Simulation summary

- zinc-blende CdSe: RPBE isotropic shear modulus 14.9 GPa, isotropic Young's modulus 39.6 GPa, isotropic Poisson's ratio 0.331, elastic constant C11 50.8 GPa, elastic constant C12 33.1 GPa, elastic constant C13 33.1 GPa [experiment: CdSe (F-43m): Young's modulus = 53 GPa (film, on GaSb (211)B substrate, nanoindentation); CdSe (P63mc): shear modulus = 15 GPa (polycrystal, 298 K), Poisson's ratio = 0.37]
- hcp Sc in P63/mmc: revPBE isotropic shear modulus 29.1 GPa, isotropic Young's modulus 73.5 GPa, isotropic Poisson's ratio 0.264, elastic constant C11 89.5 GPa, elastic constant C12 31.7 GPa, elastic constant C13 36.5 GPa [experiment: shear modulus = 29.1 GPa (α, close-packed hexagonal, 300 K), Young's modulus = 75.2 GPa (298 K), Poisson's ratio = 0.279 (α), C11 = 99.3 GPa (α, hcp, 300 K), C12 = 44.8 GPa (single crystal, 300 K), C13 = 29.4 GPa (single crystal)]
- orthorhombic Bi2S3: optB86b-vdW isotropic shear modulus 20.1 GPa, isotropic Young's modulus 51.3 GPa, isotropic Poisson's ratio 0.276, elastic constant C11 48.4 GPa, elastic constant C12 24.9 GPa, elastic constant C13 21.1 GPa [experiment: Young's modulus = 41.5 GPa]
- rock-salt YbSe in Fm-3m: LDA isotropic shear modulus 48.9 GPa, isotropic Young's modulus 118 GPa, isotropic Poisson's ratio 0.204, elastic constant C11 181 GPa, elastic constant C12 8.9 GPa, elastic constant C13 8.9 GPa
- VCeO4 in I41/amd: rev-vdW-DF2 isotropic shear modulus 41.3 GPa, isotropic Young's modulus 111 GPa, isotropic Poisson's ratio 0.339, elastic constant C11 207 GPa, elastic constant C12 32.2 GPa, elastic constant C13 73.1 GPa
- chalcopyrite SnZnP2: LAK isotropic shear modulus 43.7 GPa, isotropic Young's modulus 108 GPa, isotropic Poisson's ratio 0.240, elastic constant C11 107 GPa, elastic constant C12 50.8 GPa, elastic constant C13 49.2 GPa
- rock-salt NaBr in Fm-3m: RPBE isotropic shear modulus 9.71 GPa, isotropic Young's modulus 24.3 GPa, isotropic Poisson's ratio 0.249, elastic constant C11 29.6 GPa, elastic constant C12 9.4 GPa, elastic constant C13 9.4 GPa [experiment: shear modulus = 11.6 GPa, Young's modulus = 29 GPa, Poisson's ratio = 0.27 (single crystal, 300 K, isotropic average of handbook single-crystal elastic constants), C11 = 38.7 GPa (rock-salt, single crystal, 293 K), C12 = 9.86 GPa (NaCl type, single crystal, 4.2 K)]
- HoMnO3 in P63cm: optB88-vdW isotropic shear modulus 73.6 GPa, isotropic Young's modulus 192 GPa, isotropic Poisson's ratio 0.305, elastic constant C11 222 GPa, elastic constant C12 110 GPa, elastic constant C13 128 GPa
- strontianite (SrCO3) in Pnma: r²SCAN+D3 isotropic shear modulus 34.0 GPa, isotropic Young's modulus 87.3 GPa, isotropic Poisson's ratio 0.284, elastic constant C11 78.7 GPa, elastic constant C12 35.9 GPa, elastic constant C13 47.5 GPa [experiment: shear modulus = 32 GPa (strontianite (aragonite type), single crystal, 298 K, aggregate from single-crystal stiffnesses, Brillouin spectroscopy)]